Computed values

When K2Pt3Se4 (space group Fmmm) is calculated with r²SCAN, the cell volume per atom is 26.4 Å3/atom.

We ran Stillinger-Weber (force field) on Zn8SeTe7 (space group P3m1) ((10-10) biaxial strain, ε = -3%) and found that its cell volume per atom is 26.8 Å3/atom.

When Na2PbUO6 (space group R3) is calculated with r²SCAN, the cell volume per atom is 13.8 Å3/atom.

We ran HSE06 on SrNiSi2 (space group R-3m) and found that its cell volume per atom is 19.0 Å3/atom.

We ran r²SCAN on Zn3Ga3Al (space group R-3) and found that its cell volume per atom is 15.9 Å3/atom.

When La8SiBi3Te4 (space group R-3m) is calculated with r2SCAN+rVV10, the cell volume per atom is 34.5 Å3/atom.

When Sc2InN3 (space group Immm) (at 10 GPa) is calculated with LDA, the cell volume per atom is 10.9 Å3/atom.

When ScLaInSn (space group F-43m) is calculated with HSE06, the cell volume per atom is 26.8 Å3/atom.

When In2Ag2Au2BiSb (space group Amm2) is calculated with PET-OMAD-S (machine-learned potential), the cell volume per atom is 21.6 Å3/atom.

When LaRhPb3 (space group I4mm) is calculated with PET-OMAD-S (machine-learned potential), the cell volume per atom is 27.0 Å3/atom.

We ran r²SCAN on Co13Ir2 (space group P-1) and found that its cell volume per atom is 11.5 Å3/atom.

We ran r²SCAN on Na2PbF6 (space group P-31m) and found that its cell volume per atom is 14.2 Å3/atom.

We ran r²SCAN on Ti2NiGe2 (space group Immm) and found that its cell volume per atom is 14.8 Å3/atom.

We ran r2SCAN+rVV10 on HfNbSe2Te2 (space group C2/m) ((100) biaxial strain, ε = -0.5%) and found that its cell volume per atom is 26.2 Å3/atom.

When LaPd2O4 (space group I4_1/a) is calculated with r²SCAN, the cell volume per atom is 13.0 Å3/atom.

When MoTiSe2Te2 (space group P3m1) (at 1.5 GPa) is calculated with rev-vdW-DF2, the cell volume per atom is 22.6 Å3/atom.

When Ti3PO2 (space group P-3m1) is calculated with r²SCAN, the cell volume per atom is 11.7 Å3/atom.

When Na4MgNi4O10 (space group P1) is calculated with r2SCAN+U, the cell volume per atom is 10.2 Å3/atom.

We ran r²SCAN on TlH2PO4 (space group P2_1/c) and found that its cell volume per atom is 12.8 Å3/atom. Experiment gives it a volume of 13.16 Å³/atom (diffraction).

We ran r2SCAN+rVV10 on LaNbF7 (space group P-1) and found that its cell volume per atom is 13.0 Å3/atom.

When Ba3Ge2As4 (space group C2/c) is calculated with r2SCAN+rVV10, the cell volume per atom is 31.1 Å3/atom.

We ran r2SCAN+rVV10 on Ba3Sb (space group C2/m) and found that its cell volume per atom is 49.8 Å3/atom.

When Ca4Mg2SSe5 (space group C2/m) is calculated with PBEsol, the cell volume per atom is 23.2 Å3/atom.

We ran r2SCAN+rVV10 on Zn2In2S5 (space group R3m) and found that its cell volume per atom is 21.8 Å3/atom. In the lab, it shows a volume of 22.00 Å³/atom (diffraction).